DFT results

Task: estimate the r²SCAN result for NbCuSn in Pnma.
Answer: magnitude of C_Q(Cu) 16.7 MHz, max. NQR freq. (Cu) 8.70 MHz, V_zz(Sn) 9.35 ×10²¹ V/m² and Sn quadrupolar asymmetry parameter η_Q 0.47

Task: estimate the r²SCAN result for PaCu2Sn in P63/mmc.
Answer: average Pa Bader charge 1.56 e, average Cu Bader charge -0.56 e and average Sn Bader charge -0.45 e

Q: What does r²SCAN+U give for zincochromite (ZnCr2O4)?
A: The calculated energy gap is 3.1 eV.

Q: What does r²SCAN give for BaSrCaH4Cl2 in I4mm?
A: The calculated energy gap is 2.9 eV.

Q: What does r²SCAN give for TaPdPt4 in C2/m, #12?
A: The elastic constant C44 is 139 GPa, the elastic constant C55 is 83.3 GPa, the elastic constant C66 is 118 GPa, the elastic constant C15 is 17.1 GPa, the elastic constant C25 is 0.5 GPa and the elastic constant C35 is -26.4 GPa.

Task: estimate the r²SCAN result for BaPt2As2 in C2/m, #12.
Answer: average Bader volume of Ba 27.6 Å3, average Bader volume of Pt 23.9 Å3 and average Bader volume of As 22.8 Å3

Q: What does r²SCAN give for ScGe3O6H3 in R3m, #160 (remark: doubtful)?
A: The m_h* (harmonic average over directions) is 4.140 m_0.

Task: estimate the PBEsol + spin-orbit coupling result for Ba2Bi3 in Immm, #71.
Answer: total e–ph coupling constant 0.66, share of the total EPC constant due to the three lowest-frequency phonon branches 37 %, SC transition temperature (Tc) 1.3 K, anisotropic T_c 1.5 K, superconducting transition temperature from the McMillan formula 1.5 K and critical temperature T_c estimated with the Allen–Dynes equation 1.5 K
As measured, it has a superconducting temperature of 4.4 K.

Q: What does r²SCAN give for WIr5Al4 in P4/mmm, #123?
A: The compression modulus is 273 GPa.

Task: estimate the HSE result for Cs2Na(CO3)2 in R-3m, #166.
Answer: maximum absolute site-projected moment within O spheres 0.11 Bohr magnetons

Q: What does r²SCAN give for Y2MoSiO8 in I-4, #82 (remark: signs depend on the cell's orientation)?
A: The d14 (SHG) is 3.71 pm/V and the d31 (SHG) is -3.06 pm/V.

Q: What does PET-MAD-S 1.6 (machine-learned potential) give for MnZr3O in Cmcm?
A: The lowest optical phonon frequency at Γ (imaginary shown as negative) is 72.35 1/cm.